We ran DFT (r2SCAN) on AgIn<sub>3</sub>Sb<sub>2</sub>Te<sub>2</sub> in P-4m2 and found that its volume is 34.7 Å³/atom.
When Mg<sub>2</sub>ZrNi<sub>9</sub> in R-3m is calculated with DFT (r2SCAN), the volume is 12.6 Å³/atom.
When Ba<sub>2</sub>Sr<sub>2</sub>Pt<sub>3</sub> in C2/m is calculated with DFT (r2SCAN), the volume is 31.7 Å³/atom.
When A15 Nb<sub>3</sub>Sn in Pm-3n is calculated with rev-vdW-DF2, the volume is 18.7 Å³/atom. In the lab, it shows a volume of 18.49 Å³/atom (diffraction).
We ran r²SCAN+U+rVV10 on K4MnBr6 in R-3c and found that its volume is 31.7 Å³/atom.
When YCoIn<sub>2</sub> in Cmcm is calculated with DFT (r2SCAN), the volume is 21.1 Å³/atom.
When V<sub>4</sub>SiTe<sub>4</sub> in Pbam is calculated with r²SCAN+rVV10, the volume is 23.2 Å³/atom.
We ran DFT (r2SCAN) on Sc<sub>4</sub>Hf<sub>2</sub>Zr in Immm and found that its volume is 23.7 Å³/atom.